First-principles data

r2SCAN+rVV10 predicts that HgSe4SiTl2 in I-42m, #121 has a calculated least direct gap of 1.11 eV and a calculated band gap with spin-orbit coupling of 0.89 eV.
HSE gives CrSn2O5 in P-1 a calculated least direct gap of 0.26 eV.
HSE gives Na2CdTiF8 in Cmmm a calculated least direct gap of 5.60 eV and a calculated band gap with spin-orbit coupling of 5.49 eV.
G0W0 from r2SCAN predicts that rock-salt NiO (geometry: r2SCAN+U) has a calculated least direct gap of 4.00 eV. Experimentally, NiO (R-3m) has a band gap of 4.0 eV (powder, O K-edge x-ray emission and absorption).
HSE predicts that tetragonal BiLaOS2 has a calculated least direct gap of 1.24 eV, a calculated band gap with spin-orbit coupling of 0.68 eV and a calculated least direct gap with spin-orbit coupling of 0.68 eV. Experimentally, it has an optical gap of 1.0 eV (from a Tauc plot that assumes a direct transition, at an unstated temperature, by diffuse reflectance, on a powder) and a band gap of 1.1 eV (layered BiS2-type, ceramic, 300 K, ultraviolet photoemission).
HSE gives Ce2O10U3 in P-1, #2 a calculated least direct gap of 0.28 eV.
HSE predicts that Ba5Bi2O2 in P4/mmm, #123 has a calculated least direct gap of 0.71 eV.
HSE predicts that O19Rb8Ta6 in R-3, #148 has a calculated least direct gap of 4.57 eV and a calculated band gap with spin-orbit coupling of 4.56 eV.
r²SCAN predicts that Ba3BiRu2O9 in C2/c has a calculated least direct gap of 0.84 eV and a calculated band gap with spin-orbit coupling of 0.80 eV.
HSE predicts that Cl6MgNaTi in C2/c, #15 has a calculated least direct gap of 2.69 eV.
r2SCAN+rVV10 predicts that BaCs6I8 in R-3, #148 has a calculated least direct gap of 4.30 eV and a calculated band gap with spin-orbit coupling of 3.99 eV.
HSE gives C4Co3O12Pb in R32, #155 a calculated least direct gap of 4.49 eV and a calculated band gap with spin-orbit coupling of 4.43 eV.
HSE gives CsFeScF6 in C2 a calculated least direct gap of 4.17 eV.
r2SCAN+rVV10 predicts that C12H18N2O2 in P2_1/c, #14 has a calculated least direct gap of 5.10 eV.
HSE gives EuBiO2(NO3) in Cm a calculated least direct gap of 0.40 eV.
HSEsol gives pyrochlore O7Ti2Yb2 a calculated least direct gap of 4.17 eV.